K3Tl3CaBr8 in R-3m; r2SCAN+rVV10; average volume of potassium atoms by Bader partitioning 21.9 Å^3; average volume of thallium atoms by Bader partitioning 33.3 Å^3; average volume of calcium atoms by Bader partitioning 13.9 Å^3; average volume of bromine atoms by Bader partitioning 42.4 Å^3
fcc Al(100)/monoclinic Al2O3(100); r2SCAN+rVV10 (remark: this method failed a lab check: work of separation); W_sep 0.35 J/m^2
Ti15Si9C in P63mc; r2SCAN meta-GGA; average partial charge on titanium by Bader partitioning 1.21 e; average partial charge on silicon by Bader partitioning -1.79 e; average partial charge on carbon by Bader partitioning -1.99 e
CaRuO3 in Cmcm, absolute temperature 600 K; r2SCAN meta-GGA; median group velocity of heat-carrying phonons along the direction of highest thermal conductivity 3.0 km/s; median lifetime of heat-carrying phonons along the direction of highest thermal conductivity 2.3 ps
ordered SrPd2Ga1.5Al0.5 in P-4m2; r2SCAN meta-GGA; ħω_p (intraband, unscreened) 4.94 eV; smallest principal value of unscreened ħω_p 3.79 eV; lowest plasmon energy 11.70 eV; negative of the ratio of the real to the imaginary part of the permittivity at 633 nm 1.2; absorptance averaged over the solar spectrum in the opaque limit 28 %; visible light transmittance of a 10 nm film 40 %
Sr2Pd5In4 in Fmmm; r2SCAN meta-GGA; Im ε_inter at ħω = 0.5 eV 68; Im ε_inter at ħω = 0.75 eV 73; Im ε_inter at ħω = 1 eV 37; Im ε_inter at ħω = 1.25 eV 22; Im ε_inter at ħω = 1.5 eV 15; Im ε_inter at ħω = 2 eV 11
C3H4LiN7O in P-1; r2SCAN+rVV10 shifted to the HSE06 gap; static refractive index n(0) 1.72; high-frequency dielectric constant ε∞ 2.95; optical constant n at 589 nm 1.75; birefringence in the long-wavelength limit 0.408; refractive-index anisotropy at 589 nm 0.440; Abbe number (νd) 35
amorphous Sn21.4Zn14.5Zr2.3O61.8; r2SCAN+rVV10 (remark: a learned potential made the glass; this method failed its lab check; its conductivities tend to be low); thermal conductivity (Allen-Feldman, 300 K) 0.842 W/(m·K); thermal diffusivity D at room temperature 0.327 mm²/s
Sr2PtZn2 in C2/m; r2SCAN meta-GGA; stiffness matrix element C44 18.9 GPa; stiffness matrix element C55 18.1 GPa; stiffness matrix element C66 18.0 GPa; stiffness matrix element C15 -4.4 GPa; stiffness matrix element C25 -3.8 GPa; stiffness matrix element C35 -7.6 GPa
In2Ga4O9 in P-3c1; r2SCAN meta-GGA; per-atom electron population of the occupied Ga(4p) states 0.7; mean energy of the filled gallium 4p states measured from the valence band edge -3.25 eV; per-atom electron population of the occupied O(2p) states 4.9; mean energy of the filled oxygen 2p states measured from the valence band edge -2.07 eV
Ba2GdAg5Se6 in C2/m; r2SCAN+rVV10; first-neighbor distance r(Ag–Se) 2.52 Å; first-neighbor distance r(Gd–Se) 2.90 Å; first-neighbor distance r(Ba–Se) 3.27 Å
rock-salt YN in Fm-3m, on the r2SCAN structure; HSE06 with spin-orbit coupling; theoretical smallest direct gap 1.51 eV [expt.: smallest direct gap = 1.45 eV (powder, optical absorption edge)]